As measured, Pt (Fm-3m) has a volume of 15.08 Å³/atom (diffraction). We ran GGA-PBE on Pt (Fm-3m) and found that its volume is 15.6 Å³/atom. When Hf3NbB8 (P6/mmm, no. 191) is calculated with GGA-PBEsol, the volume is 9.6 Å³/atom. We ran r2SCAN meta-GGA on Pr2Sc2As2O3 (I4/mmm, no. 139) and found that its volume is 18.6 Å³/atom. When CuNiGa4S8 (P1) is calculated with r2SCAN meta-GGA, the volume is 20.4 Å³/atom. When LiZn2 (I4/mmm, no. 139) is calculated with r2SCAN meta-GGA, the volume is 13.8 Å³/atom. When Ni2ZnSi (Fm-3m, no. 225) is calculated with r2SCAN meta-GGA, the volume is 11.1 Å³/atom. When CsAgO2 (Cmcm) is calculated with r2SCAN meta-GGA, the volume is 24.2 Å³/atom. We ran GGA-PBEsol on B2PSb (R3m, no. 160) ((0001) in-plane biaxial strain of +1%) and found that its volume is 14.9 Å³/atom.